Computed values

Crystal; Symmetry; Case; Method; Result; observed
tetragonal RaLiF3; No. 129; -; HSE; static permittivity 16.1; -
orthorhombic MnSiO4; No. 65; (001) biaxial strain, ε = +0.5%; GGA-PBE; volume 8.8 Å³ per atom; -
cubic Ru2PaY; No. 225; -; r²SCAN; "density 10.93 g/cm³; cohesive energy 6.16 eV/atom; states at Fermi level 0.91 per eV per atom"; -
monoclinic Zr3N2Se2Br2; No. 12; -; r²SCAN+rVV10; net moment 0.00 μB per atom; -
rhombohedral PtTe; No. 166; -; r²SCAN+rVV10; energy of formation -0.21 eV per atom; -
triclinic BeVO6P; No. 1; -; a learned potential, harmonic, on a structure that the potential relaxed and DFT didn't; "lowest optical phonon at Γ (negative if imaginary) by a learned potential 91 cm⁻¹; highest phonon at Γ without the LO shift by a learned potential 1174 cm⁻¹; lowest phonon among the waves that double the cell (negative if imaginary) by a learned potential 45 cm⁻¹; most imaginary phonon (negative, or 0 if there is none) by a learned potential 0 cm⁻¹; top of the phonon spectrum by a learned potential 1264 cm⁻¹; mean phonon frequency by a learned potential 529 cm⁻¹"; -
BaRu2Sn2; Fddd; -; r²SCAN; volume 25.2 Å³ per atom; -
zinc-blende BP; F-43m; +1% uniaxial strain along [111]; PBE+D3(BJ); volume 11.5 Å³ per atom; unstrained BP (F-43m): volume = 11.77 Å³/atom (diffraction)
wurtzite ZnS; P63mc; -0.75% biaxial strain in the (0001) plane; Stillinger-Weber (force field); volume 19.6 Å³ per atom; unstrained ZnS (P63mc): volume = 19.81 Å³/atom (diffraction)
monoclinic Ta2Hf3Mn2O13; No. 8; -; GGA-PBE; "density 7.25 g/cm³; energy above competing phases 66 meV/atom; cohesive energy 6.97 eV/atom"; -
tetragonal SnAuPdLaGe; No. 129; -; GGA-PBE; "density 9.42 g/cm³; energy above competing phases 3 meV/atom; cohesive energy 4.32 eV/atom; states at Fermi level 0.49 per eV per atom"; -
antifluorite Li2S; No. 225; -; GW (G0W0@PBE); calculated smallest direct gap 6.132 eV; -